CsAg2TlCl4 (P2/m); r²SCAN+D4; computed band gap 2.72 eV
InSbS2 (P2/m); r2SCAN; computed band gap 0.00 eV
MoNb2WSe8 (Pmm2); GFN1-xTB (tight binding); computed band gap 0.00 eV
SrSnO3 (Cmcm); TASK; computed band gap 4.07 eV; vs observed: SrSnO3 (Pnma): band gap = 4.1 eV
PbGaF7 (P21/c); DD-r²SCANH with spin-orbit coupling; computed band gap 5.87 eV
Cs2Ag2TeS (Pmma); HSE06+D3; computed band gap 1.81 eV
AsSeS (P21/c); HSE06; computed band gap 1.35 eV
BaTaP2 (R-3m); r²SCAN+SOC; computed band gap 0.00 eV